Q: What does r2SCAN+rVV10 give for La<sub>2</sub>CuGaSb [P4/mmm]?
A: The density of states within about 0.2 eV of the Fermi level is 0.616 states/eV per atom.

Task: estimate the r2SCAN+rVV10 result for LiTlNpCl6 [P-31c].
Answer: magnetisation 0.13 T

Q: What does r2SCAN+rVV10 give for SnGeS2 [Pmc21] (at 600 K)?
A: The cubic forces at classical thermal displacements percent of harmonic is 29, the four phonon percent of heat carrying phonons scattering is 17 and the tunnelling percent of conductivity is 13.

Q: What does r²SCAN give for Ti<sub>3</sub>Ta<sub>2</sub>Nb<sub>2</sub> [C2/m]?
A: The field gradient Vzz (Ta) is 5.47 ×10²¹ V/m², the field gradient's asymmetry (Ta) is 0.27, the quadrupole coupling size (Ta) is 419 MHz, the highest NQR line (Ta) is 89.1 MHz, the field gradient Vzz (Nb) is 3.12 ×10²¹ V/m² and the field gradient's asymmetry (Nb) is 0.50.

Task: estimate the r2SCAN shifted to the HSE06 gap result for K5SbO5 [C2].
Answer: refractive index at long wavelengths 1.68, electronic permittivity 2.81, refractive index at 589 nm 1.72, birefringence at long wavelengths 0.071, birefringence at 589 nm 0.084 and Abbe number 22

Q: What does r²SCAN give for LiIr<sub>5</sub>Be<sub>6</sub> [Immm]?
A: The permittivity at 633 nm (ε1) is -0.56 and the permittivity at 633 nm (ε2) is 16.

Q: What does HSE06 + SOC give for electrons in CaGa2TeO6 [C2/c]?
A: The Seebeck coefficient at 300 K (doping 1e+18 per cm³) is -629 μV/K, the Seebeck coefficient at 300 K (doping 1e+19 per cm³) is -431 μV/K, the Seebeck coefficient at 300 K (doping 1e+20 per cm³) is -238 μV/K and the Seebeck coefficient at 300 K (doping 1e+21 per cm³) is -66 μV/K.

Q: What does r²SCAN give for BaNiGe3 [I4mm]?
A: The density is 6.793 g/cm³, the mean distance to the nearest neighbour is 2.623 Å, the lattice constant a is 4.471 Å, the lattice constant c is 10.12 Å and the mean distance from the Ge site to its first shell of neighbours is 2.451 Å.

Q: What does DD-r2SCANH give for CsNa<sub>2</sub>BN<sub>2</sub> [I4/mmm]?
A: The theoretical band gap is 4.7 eV.

Task: estimate the r²SCAN result for GdV [P4/nmm].
Answer: largest atomic moment 7.32 μB, magnetisation 1.88 T and size of the spin polarisation at Fermi level 26 %

Q: What does r²SCAN give for Co<sub>3</sub>NiSi<sub>4</sub> [R3]?
A: The ratio of the second-greatest to the greatest of the three principal plasma energies is 1, the share of sunlight that a flat surface absorbs is 55 %, the transmittance of daylight through a film 10 nm thick is 25 %, the plasmonic quality −ε1/ε2 at 300 nm is 0.00, the reflectance at 300 nm is 38 % and the contrast of the reflectance between polarisations at 300 nm is 0 points.

Q: What does r2SCAN with HSE06 band edges give for C on P's site in CdGa4P4S [R3m] (site 3a at 0 0 0.25, in the growth that favours it most)?
A: The formation energy with Fermi level in mid gap is 1.04 eV.

Task: estimate the r²SCAN result for ordered RhSn<sub>0.75</sub>Si<sub>0.25</sub> [Pm].
Answer: volume 18 Å³/atom

Q: What does r2SCAN+rVV10 give for K<sub>2</sub>Pu<sub>2</sub>HfTe<sub>6</sub> [C2/m]?
A: The sizes of spin moments (with spin-orbit coupling, Pu) is 4.78 μB.

Q: What does r2SCAN + SOC give for Cs<sub>2</sub>Ni<sub>3</sub>Se<sub>4</sub> [Fmmm] (remark: The undoped crystal's own electrons and holes change the coefficient by 10 μV/K or more up to 10¹⁸ per cm³ at 600 K and up to 10¹⁹ at 900 K, and the second set's often at heavier doping and lower temperature too. Those values, of which some even have their sign reversed, hang on the gap, and on giving electrons and holes the same relaxation time. r2SCAN usually makes a gap too narrow. HSE06 gives these bands a gap of 1.93 eV)?
A: The undoped Seebeck coefficient with scattering by density of states (600 K) is -111 μV/K and the undoped Seebeck coefficient with scattering by density of states (900 K) is -124 μV/K.

Task: estimate the r²SCAN result for Ca<sub>6</sub>PdAu<sub>5</sub> [Cmmm].
Answer: bulk modulus 56 GPa

Q: What does r²SCAN give for Nb<sub>3</sub>AsTe<sub>3</sub> [P6<sub>3</sub>/m]?
A: The thermal pressure at 300 K (a) is 1.9 MPa/K, the thermal pressure at 300 K (b) is 1.9 MPa/K and the thermal pressure at 300 K (c) is 2.5 MPa/K.

Q: What does r2SCAN+rVV10 with HSE06 band edges give for a Fm-3m CaF<sub>2</sub>(110)/R-3m RbPrSe<sub>2</sub>(10-14) junction, lattice match 2 (remark: 4f levels left out)?
A: The valence offset (film less substrate) is -5.05 eV and the conduction offset (film less substrate) is 1.93 eV.

Q: What does r2SCAN+U give for CaMn<sub>2</sub>Cm<sub>2</sub>Ti<sub>2</sub>O<sub>12</sub> [P1]?
A: The energy above hull is 60 meV/atom, the density is 7.14 g/cm³, the net moment is 0.00 μB per formula unit and the formation energy with spin-orbit coupling is -2.956 eV/atom.

Q: What does r²SCAN give for Ca2MgRuO6 [P21/c] (at 300 K)?
A: The median free path (heat carriers) is 29 nm, the median speed (heat carriers) is 3.7 km/s and the median lifetime (heat carriers) is 7.9 ps.

Task: estimate the HSE result for the 3d5/2 core orbital of palladium in PdSeO<sub>3</sub> [P2<sub>1</sub>/m].
Answer: binding energy from the valence band top 334.30 eV

Task: estimate the r²SCAN result for Na<sub>3</sub>PuV<sub>2</sub>Se<sub>6</sub> [C2/m].
Answer: mean Bader basin volume (Na) 9.5 Å³, mean Bader basin volume (Pu) 20.1 Å³, mean Bader basin volume (V) 11.4 Å³ and mean Bader basin volume (Se) 33.2 Å³

Measurements on TiB2 (P6/mmm) find a volume of 8.55 Å³/atom (diffraction).
Task: estimate the OFR2 result for AlB2-type TiB2 [P6/mmm].
Answer: volume 9 Å³/atom

Q: What does r2SCAN+U+rVV10 give for MgMn<sub>3</sub>Br<sub>8</sub> [R-3m]?
A: The Curie Weiss temperature is -0.49 K.